{"compound": "ordered Si0.5Ge0.5", "space_group": "P3m1", "system": "ε_[11-20] = +3.6%, uniaxial", "method": "LDA", "volume [A^3/atom]": 21.0}
{"compound": "TiCoAs2O6", "space_group": "P-31c", "method": "r²SCAN+U", "volume [A^3/atom]": 14.3}
{"compound": "WPo3O9", "space_group": "P-3", "method": "r²SCAN+rVV10", "volume [A^3/atom]": 13.5}
{"compound": "Ti2CaO4", "space_group": "C2/m", "method": "r²SCAN+rVV10", "volume [A^3/atom]": 12.0, "experiment": "Ti2CaO4 (Cmcm): volume 10.87 Å³/atom (diffraction)"}
{"compound": "AuCu3-type Ga3Sc", "method": "PBEsol", "volume [A^3/atom]": 16.6, "experiment": "volume 17.17 Å³/atom (diffraction)"}
{"compound": "Bi2GaLiK2", "space_group": "Ibam", "method": "r²SCAN+rVV10", "volume [A^3/atom]": 31.3}
{"compound": "Li2MoO3", "space_group": "C2/m", "method": "r²SCAN", "volume [A^3/atom]": 8.7}
{"compound": "RbCs3S", "space_group": "Pm-3m", "method": "r²SCAN+rVV10", "volume [A^3/atom]": 67.6}
{"compound": "IrSiB2P5", "space_group": "P1", "method": "PBE", "volume [A^3/atom]": 14.3}
{"compound": "Na3ScAl2F12", "space_group": "C2", "method": "r²SCAN", "volume [A^3/atom]": 14.1}
{"compound": "ordered W0.8Mo0.2", "space_group": "R-3m", "method": "r²SCAN", "volume [A^3/atom]": 15.9}
{"compound": "Tm2NiGe6", "space_group": "Amm2", "method": "r²SCAN", "volume [A^3/atom]": 18.6}
{"compound": "CoKO2", "space_group": "R-3m", "method": "r²SCAN+U", "volume [A^3/atom]": 11.0, "experiment": "CoKO2 (P4/nmm): volume 14.36 Å³/atom (diffraction)"}
{"compound": "CoPtO2", "space_group": "R-3m", "method": "r²SCAN", "volume [A^3/atom]": 10.2}
{"compound": "Cr4K3S8", "space_group": "R3m", "method": "r²SCAN", "volume [A^3/atom]": 21.3}
{"compound": "wurtzite GaN", "space_group": "P63mc", "system": "-1.5% biaxial strain in the (0001) plane", "method": "PBEsol", "volume [A^3/atom]": 11.1, "experiment": "unstrained GaN (P63mc): volume 11.52 Å³/atom (diffraction)"}
{"compound": "MnBe3N4", "space_group": "Pmn2_1", "method": "PBE", "volume [A^3/atom]": 8.3}
{"compound": "TiSc", "space_group": "P-6m2", "method": "PBE", "volume [A^3/atom]": 20.6}
{"compound": "hexagonal tungsten monocarbide", "space_group": "P-6m2", "method": "r²SCAN", "volume [A^3/atom]": 10.4, "experiment": "volume 10.38 Å³/atom (300 K, diffraction)"}
{"compound": "Rh2SiP2", "space_group": "P63/mmc", "method": "r²SCAN", "volume [A^3/atom]": 15.1}
{"compound": "SrNbO2N", "space_group": "Ima2", "system": "no spin", "method": "r²SCANh", "volume [A^3/atom]": 13.4}
{"compound": "GaBP2", "space_group": "R3m", "method": "PET-OMAD-S (machine-learned potential)", "volume [A^3/atom]": 15.5}
{"compound": "Mn2CuCl6", "space_group": "C2/m", "method": "r²SCAN+U+rVV10", "volume [A^3/atom]": 20.7}
{"compound": "HgAgNO3", "space_group": "Cm", "method": "HSE06+D3", "volume [A^3/atom]": 15.5}
{"compound": "AlTc3MoB4", "space_group": "Pmm2", "method": "r²SCAN", "volume [A^3/atom]": 10.3}
{"compound": "SnTiCa2O6", "space_group": "P4/mmm", "method": "PBE", "volume [A^3/atom]": 12.6}
{"compound": "Al2SnC2", "space_group": "P-3m1", "method": "r²SCAN", "volume [A^3/atom]": 13.8}
{"compound": "elemental iron (Fe)", "space_group": "Fm-3m", "method": "SCAN", "remark": "doubtful", "volume [A^3/atom]": 9.8, "experiment": "volume 11.58 Å³/atom (diffraction)"}
{"compound": "Na3Sc2InS6", "space_group": "C2/m", "method": "PBEsol", "volume [A^3/atom]": 20.1}
{"compound": "ramsdellite-type titanium(IV) oxide", "method": "r²SCAN", "volume [A^3/atom]": 11.3, "experiment": "volume 11.43 Å³/atom (diffraction)"}
{"compound": "Cr2BiRbO8", "space_group": "C2/m", "method": "r²SCAN+rVV10", "volume [A^3/atom]": 17.1, "experiment": "Cr2BiRbO8 (Pnna): volume 15.76 Å³/atom (293 K, diffraction)"}
{"compound": "rocksalt caesium fluoride", "system": "under 1 GPa", "method": "PBE", "volume [A^3/atom]": 27.3, "experiment": "CsF (Fm-3m) at ambient pressure: volume 27.11 Å³/atom (diffraction)"}